First-principles data

Crystal, Symmetry, System, Theory, Remark, Result, measured
Co2B, I4/mcm, -, WC, -, magnetic moment per atom 0.64 Bohr magnetons per atom, "saturation moment per atom 0.5222 μB (single crystal, easy-axis spontaneous magnetization from Arrott-Belov plots)"
MnSn5Br12, C2/m, -, r2SCAN+U+rVV10, -, intralayer electron effective mass 0.35 m0; electron DOS effective mass 0.91 m0; CB effective density of states at 300 K 2.2e+19 per cm³; ΔE to next CB (same spin) 0.13 eV; separation between the spin-up and spin-down conduction band minima 0.01 eV; effective hole mass 2.1 m0, -
AlPS4, I222, CB electrons, r2SCAN+SOC, -, "S (600 K, doping 1e+18 cm⁻³) -606 uV/K; S (600 K, doping 1e+19 cm⁻³) -408 uV/K; S (600 K, doping 1e+20 cm⁻³) -217 uV/K; S (600 K, doping 1e+21 cm⁻³) -77 uV/K", -
Cu2TeS, Cmc21, -, HSE06 hybrid DFT, -, theoretical Eg 0.00 eV, -
TlCs3F4, R3m, -1% equibiaxial strain in (0001), r2SCAN meta-GGA, without LO-TO splitting, ω_max(Γ) 214 cm^-1, -
Ag2GeO3, Cmc21, -, r2SCAN meta-GGA, -, K/μ 3.48; longitudinal sound velocity vL 4.06 km s⁻¹; vt 1.85 km s⁻¹; mean acoustic wave velocity 2.09 km s⁻¹; characteristic Debye temperature Θ 256 K; minimal lattice thermal conductivity (k_min) 0.73 W/mK, -
Gd2Mo3O12, P-421m, -, r2SCAN meta-GGA, -, magnetic moment per atom 0.00 Bohr magnetons per atom, -
ThCr2Si2-type KNi2Se2, I4/mmm, -, r2SCAN meta-GGA, -, plasma energy 2.50 eV; square root of the mean-square Fermi velocity 2.96 ×10⁵ m/s; λ × ρ0 24.7 ×10⁻¹⁶ Ω m²; min. plasma freq. 1.80 eV; maximum Drude plasma frequency 2.79 eV; ρλ along the most favorable axis 20.5 ×10⁻¹⁶ Ω m², -